Simulation summary

Calculations on Ag<sub>2</sub>In<sub>2</sub>GaSn<sub>3</sub> [No. 21] (biaxially strained by +2% in the (100) plane) with r2SCAN meta-GGA (remark: doubtful: the k-mesh, or the interpolation on it, may be too coarse) yield a length of lattice vector a of 6.051 Å, a b of 9.113 Å, a cell parameter along the c axis of 6.892 Å, an average nearest-neighbor distance ⟨d<sub>NN</sub>⟩ of 3.026 Å, a distance from gallium to the closest atom in its first coordination shell of 3.025 Å and a longest Ga bond length in the first coordination shell of 3.446 Å.
With r2SCAN+rVV10, we obtain for Ag<sub>2</sub>MoBr<sub>6</sub> [No. 148] (uniaxial [11-20] strain of +0.5%) a length of lattice vector a of 6.861 Å, a cell parameter along the c axis of 17.81 Å, a D<sub>calc</sub> of 5.408 g/cm^3, an average nearest-neighbor distance ⟨d<sub>NN</sub>⟩ of 2.623 Å, a distance from silver to the closest atom in its first coordination shell of 2.808 Å and a longest Ag bond length in the first coordination shell of 2.864 Å.
Calculations on cubic Laves phase HfCo<sub>2</sub> with MS2 yield a length of lattice vector a of 6.851 Å. Measurements on it find a = 6.898 Å (diffraction).
With r2SCAN meta-GGA, we obtain for In<sub>2</sub>Ga<sub>2</sub>PSbAs<sub>2</sub> [No. 6] a length of lattice vector a of 5.981 Å, a b of 4.211 Å, a cell parameter along the c axis of 8.365 Å, a D<sub>calc</sub> of 5.294 g/cm^3, an average nearest-neighbor distance ⟨d<sub>NN</sub>⟩ of 2.509 Å and a conventional unit-cell parameter β of 90.03 °.
Calculations on Na3Si17 [Fd-3m] with revTPSS yield a length of lattice vector a of 14.696 Å. Experiment gives Na3Si17 (Fd-3m) a = 14.717 Å (single crystal, X-ray diffraction from).
Calculations on 1T-ZrS<sub>2</sub> with PBE0 yield a length of lattice vector a of 3.676 Å and a cell parameter along the c axis of 6.619 Å. When ZrS2 (P-3m1) is measured, a = 3.661, c = 5.815 Å.
With r2SCAN meta-GGA, we obtain for D019 MoIr<sub>3</sub> a length of lattice vector a of 5.510 Å and a cell parameter along the c axis of 4.397 Å. Experiment gives it a = 5.487, c = 4.385 Å (polycrystal, X-ray powder diffraction).
Calculations on TiTaMoRu [No. 99] with r2SCAN meta-GGA yield a length of lattice vector a of 3.144 Å, a cell parameter along the c axis of 6.333 Å, a D<sub>calc</sub> of 11.30 g/cm^3 and an average nearest-neighbor distance ⟨d<sub>NN</sub>⟩ of 2.721 Å.
Calculations on pyrite-type RuSe<sub>2</sub> with r2SCAN-L yield a length of lattice vector a of 6.008 Å. In the lab, it shows a = 5.934 Å (pyrite).
With r2SCAN meta-GGA, we obtain for SnO<sub>2</sub> [No. 61] a length of lattice vector a of 5.481 Å, a b of 9.634 Å, a cell parameter along the c axis of 5.740 Å, a D<sub>calc</sub> of 6.606 g/cm^3 and an average nearest-neighbor distance ⟨d<sub>NN</sub>⟩ of 2.045 Å. In experiments on SnO2 (P42/mnm), the density is 6.99 g/cm³.
Calculations on RhPt<sub>5</sub> [No. 65] with r2SCAN meta-GGA yield a length of lattice vector a of 3.913 Å, a b of 11.77 Å, a cell parameter along the c axis of 3.916 Å, a D<sub>calc</sub> of 19.85 g/cm^3, an average nearest-neighbor distance ⟨d<sub>NN</sub>⟩ of 2.757 Å and a smallest interatomic separation of 2.756 Å.
Calculations on TaPt3 [P21/m] with revPBE yield a length of lattice vector a of 4.947 Å, a b of 5.622 Å, a cell parameter along the c axis of 9.421 Å and a β angle of 100.62 °.